{"formula": "Ti6O", "sg": "P-31m", "case": "+1% (11-20) biaxial strain", "xc": "r2SCAN meta-GGA", "lowest optical phonon at the zone centre (negative if imaginary) [cm⁻¹]": 150.4}
{"formula": "Cd11InHg4Zn8S24", "sg": "P3m1", "xc": "vdW-DF-cx", "remark": "doubtful: the moment doesn't fit the electron count, so bands are partly filled on this k-mesh", "largest spin moment on one atom [μB]": 0.112}
{"formula": "CaGa2O4", "sg": "P212121", "xc": "DFT (PBEsol)", "volume [Å³/atom]": 11.5, "measured": "CaGa2O4 (P21/c): volume 13.29 Å³/atom (diffraction)"}
{"formula": "YRu2P2(001) surface", "sg": "I4/mmm", "case": "outermost layer a half layer of Y, subsurface P", "xc": "r2SCAN meta-GGA", "surface energy [J/m2]": 1.26}
{"formula": "Y2AuIn", "sg": "Amm2", "xc": "r2SCAN meta-GGA", "interband ε2 (0.5 eV)": 23, "interband ε2 (0.75 eV)": 41, "interband ε2 (1 eV)": 28, "interband ε2 (1.25 eV)": 33, "interband ε2 (1.5 eV)": 21, "interband ε2 (2 eV)": 14}
{"formula": "Mn4BC", "sg": "I422", "xc": "r2SCAN meta-GGA", "formation energy [eV/atom]": 0.15}
{"formula": "Ca3InTe4", "sg": "Pm-3m", "xc": "r2SCAN meta-GGA", "formation energy [eV/atom]": -1.52}
{"formula": "Cs3Ta5O14", "sg": "P31m", "xc": "r2SCAN meta-GGA", "volume [Å³/atom]": 19.2, "measured": "Cs3Ta5O14 (Pbam): volume 16.36 Å³/atom (295 K, diffraction)"}
{"formula": "La2YPt4Ge3", "sg": "P-4m2", "xc": "r2SCAN meta-GGA", "reflectance (450 nm) [%]": 47, "reflectance (550 nm) [%]": 39, "reflectance (633 nm) [%]": 43, "reflectance (650 nm) [%]": 44}
{"formula": "Ca2Pt5Au5", "sg": "Pmmm", "xc": "r2SCAN meta-GGA", "formation energy [eV/atom]": -0.51}
{"formula": "BaCu2As4", "sg": "I4/mmm", "xc": "r2SCAN+rVV10", "formation energy [eV/atom]": -0.40}
{"formula": "Y2Co4Si3P", "sg": "P4mm", "case": "under uniaxial strain of +1% in the [110] direction", "xc": "DFT (PBEsol)", "volume [Å³/atom]": 14.0}
{"formula": "NpFe2Si2", "sg": "I4/mmm", "xc": "DFT (PBEsol)", "volume [Å³/atom]": 14.2}
{"formula": "CrVO4-type InPO4", "sg": "Cmcm", "xc": "r2SCAN meta-GGA", "static dielectric constant": 8.5}
{"formula": "BaSr4Te5", "sg": "I4/mmm", "case": "CB electrons", "xc": "HSE06+SOC", "Seebeck coefficient at 300 K (doping 1e+18 per cm³) [μV/K]": -437, "Seebeck coefficient at 300 K (doping 1e+19 per cm³) [μV/K]": -247, "Seebeck coefficient at 300 K (doping 1e+20 per cm³) [μV/K]": -100, "Seebeck coefficient at 300 K (doping 1e+21 per cm³) [μV/K]": -22}
{"formula": "Tl4NpO5", "sg": "I4/m", "xc": "r2SCAN meta-GGA", "energy above hull [meV/atom]": 0.0, "cohesive energy [eV/atom]": 4.41, "density [g/cm³]": 9.70, "formation energy with spin-orbit coupling [eV/atom]": -1.690}
{"formula": "Ba2Pd2Ga3", "sg": "C2/m", "xc": "r2SCAN meta-GGA", "mean Bader charge (Ba) [e]": 1.13, "mean Bader charge (Pd) [e]": -0.91, "mean Bader charge (Ga) [e]": -0.15}
{"formula": "V2CdCl6", "sg": "C2/m", "xc": "r2SCAN+D3(BJ)", "remark": "not the ground state", "lowest optical phonon at the zone centre (negative if imaginary) [cm⁻¹]": 50.35}
{"formula": "Mn5Ge", "case": "(100) slab, thickness ≈ 7 Å", "xc": "DFT (PBEsol)", "remark": "doubtful", "theoretical band gap [eV]": 0.00}
{"formula": "MnTa4S8", "sg": "P63/mmc", "xc": "r2SCAN meta-GGA", "magnetisation [T]": 0.19, "spin polarisation at Fermi level [%]": 17}
{"formula": "C4O8N8Cl4", "sg": "P21/c", "xc": "r2SCAN+rVV10", "theoretical least direct gap [eV]": 1.41}
{"formula": "iron uranate (FeUO4)", "sg": "Pca21", "xc": "r2SCAN+U", "field gradient Vzz (Fe) [×10²¹ V/m²]": 15.6, "field gradient's asymmetry (Fe)": 0.22}
{"formula": "Cd6SSeTe4", "sg": "Cm", "xc": "DFT (PBEsol)", "formation energy [eV/atom]": -0.35}
{"formula": "BaSrO2", "sg": "R-3m", "xc": "r2SCAN meta-GGA", "volume [Å³/atom]": 19.2}